{"formula": "NpCuFrSe₃", "sg": "Cmcm, orthorhombic", "xc": "r2SCAN+rVV10", "VB1–VB2 splitting in the spin channel of the VBM [eV]": 0.01}
{"formula": "Al₂CuRu", "sg": "Cmme, orthorhombic", "xc": "PBEsol+DMFT", "largest persistent d-electron local moment in the paramagnet [Bohr magnetons]": 0.137, "max. d-shell μ_inst [Bohr magnetons]": 1.389, "quasiparticle mass renormalization": 1.144}
{"formula": "BaMgRhSi", "sg": "P4/nmm", "xc": "r²SCAN", "absorptive part of the interband relative permittivity at 0.5 eV": 35, "absorptive part of the interband relative permittivity at 0.75 eV": 29, "absorptive part of the interband relative permittivity at 1 eV": 31, "absorptive part of the interband relative permittivity at 1.25 eV": 23, "absorptive part of the interband relative permittivity at 1.5 eV": 13, "absorptive part of the interband relative permittivity at 2 eV": 8.0}
{"formula": "ScCuBaSe₃", "sg": "P2₁/m, monoclinic", "xc": "r2SCAN+rVV10 shifted to the HSE06 gap", "calculated optical absorption onset relative to E_g [eV]": 0.85, "direct-transition absorption onset at α = 10 × 10⁴ cm⁻¹ [eV]": 2.77, "α_direct at λ = 589 nm [per μm]": 1.1, "ideal solar cell efficiency for a 0.5 μm thick absorber with direct absorption only [%]": 14.4}
{"formula": "Ca2TiVO6", "sg": "P21/c", "xc": "r2SCAN+U", "elastic stiffness C46 [GPa]": -1.8}
{"formula": "Sn₄AuPd₁₅", "sg": "P4/mmm, tetragonal", "xc": "r²SCAN", "absorption cross section per unit volume of a small sphere in water from 400 to 700 nm [μm²/μm³]": 15, "absorption cross section per unit volume of a small sphere in water from 700 to 1350 nm [μm²/μm³]": 3.7}
{"formula": "LiScGe", "sg": "P-62m", "xc": "r²SCAN", "absorptive part of the interband relative permittivity at 3 eV": 11, "absorptive part of the interband relative permittivity at 5 eV": 7.1}
{"formula": "HgC12N6H8Cl2", "sg": "P-1", "xc": "r2SCAN+rVV10", "5d-projected electron count per Hg site in the occupied bands": 9.9, "occupied Hg 5d band center relative to the valence band maximum [eV]": -5.40, "2p-projected electron count per C site in the occupied bands": 2.7, "occupied C 2p band center relative to the valence band maximum [eV]": -5.40, "2p-projected electron count per N site in the occupied bands": 3.3, "occupied N 2p band center relative to the valence band maximum [eV]": -4.67}
{"formula": "CdGeN₂ (cadmium germanium nitride)", "sg": "I-42d, tetragonal", "case": "Ge-on-Cd antisite", "xc": "HSE06", "remark": "further charges may be stable", "trap level E_t − E_v (2+/+) [eV]": 1.96, "trap depth E_c − E_t (2+/+) [eV]": 0.06, "trap level E_t − E_v (+/0) [eV]": 2.01, "donor ionization energy (+/0) [eV]": 0.02}
{"formula": "MgP8N14", "sg": "Cmcm", "xc": "r²SCAN", "nearest-neighbour P–N distance [angstrom]": 1.55, "nearest-neighbour Mg–N distance [angstrom]": 2.25}
{"formula": "ScGa2Ge", "sg": "P4/mmm", "xc": "r²SCAN", "electric field gradient V_zz at Sc [×10²¹ V/m²]": 0.70, "electric field gradient asymmetry η at the scandium nucleus": 0.00, "Sc quadrupolar coupling magnitude [MHz]": 3.71, "highest zero-field quadrupole resonance frequency of the Sc nuclei [MHz]": 0.795, "electric field gradient V_zz at Ga [×10²¹ V/m²]": 4.66, "electric field gradient asymmetry η at the gallium nucleus": 0.65}
{"formula": "PdNi₅S₈", "sg": "F-43m, cubic", "xc": "r²SCAN", "electric field gradient V_zz at Pd [×10²¹ V/m²]": 0.00}
{"formula": "CsLiSO₄ (lithium cesium sulfate)", "sg": "F-43m, cubic", "xc": "WC", "remark": "doubtful: it includes the strain energy of another functional's geometry", "formation energy per atom [eV atom⁻¹]": -1.94}
{"formula": "W₂MoSe₃Te₃", "sg": "P3m1, trigonal", "xc": "vdW-DF-cx", "density of states within about 0.2 eV of the Fermi energy [states/eV per atom]": 0.369}
{"formula": "Mn₃Ta₂Si", "sg": "R-3m, rhombohedral", "xc": "HSE06", "remark": "doubtful", "lowest optical-branch frequency at the BZ center (negative for an imaginary mode) [1/cm]": 79.70}
{"formula": "Ti10SeS7", "sg": "P1", "case": "on the lattice of Pt10SeS7", "xc": "HSEsol", "density of states within about 0.4 eV of the Fermi energy [states/eV per atom]": 0.578}
{"formula": "Cr2B", "sg": "Fddd", "case": "dilute S solute", "xc": "r²SCAN", "remark": "it replaces B; with a chemical potential of -0.85 eV for the replaced atom", "heat of solution with respect to the pure elemental solute [eV]": 0.40}
{"formula": "SnGa₂In", "sg": "P4/mmm, tetragonal", "xc": "r²SCAN", "resistivity × MFP, worst axis [×10⁻¹⁶ Ω m²]": 7.12}
{"formula": "Sr₂FeNbO₆ (strontium iron niobate)", "sg": "Fm-3m, cubic", "case": "(100) surface, top layer FeNbO₄, then Sr₂O₂, from the bulk band edges", "xc": "r2SCAN+U", "surface ionisation energy [eV]": 6.23}
{"formula": "Zn₂MgO₃", "sg": "Cmc2₁, orthorhombic", "xc": "PBEsol", "calculated minimum direct energy gap [eV]": 1.592, "lab value": "Zn2MgO3 (alloy, P63mc): band gap = 3.99 eV (film, optical transmission)"}
{"formula": "MoW₃Se₂S₆", "sg": "P3m1, trigonal", "case": "at 300 K", "xc": "r2SCAN+rVV10", "lattice thermal conductivity along the a axis [W/m-K]": 130, "lattice thermal conductivity along the b axis [W/m-K]": 130, "lattice thermal conductivity along the c axis [W/m-K]": 0.85}
{"formula": "P-4m2 InGaAs2(112) [zincblende (110)] on I4mm BaSrTi2O6(100) [perovskite (110)]", "xc": "r2SCAN+rVV10", "work of interfacial separation [J m⁻²]": 1.02, "closest atomic contact across the interface [angstrom]": 1.95, "interfacial dipole [eV]": 1.03}
{"formula": "GaSc₂Si", "sg": "P2₁/m, monoclinic", "xc": "r²SCAN", "elastic stiffness C46 [GPa]": 16.9}
{"formula": "CaCu2O2", "sg": "I41/amd", "case": "(100) surface", "xc": "r²SCAN", "remark": "may be polar", "surface energy σ [J m⁻²]": 0.98}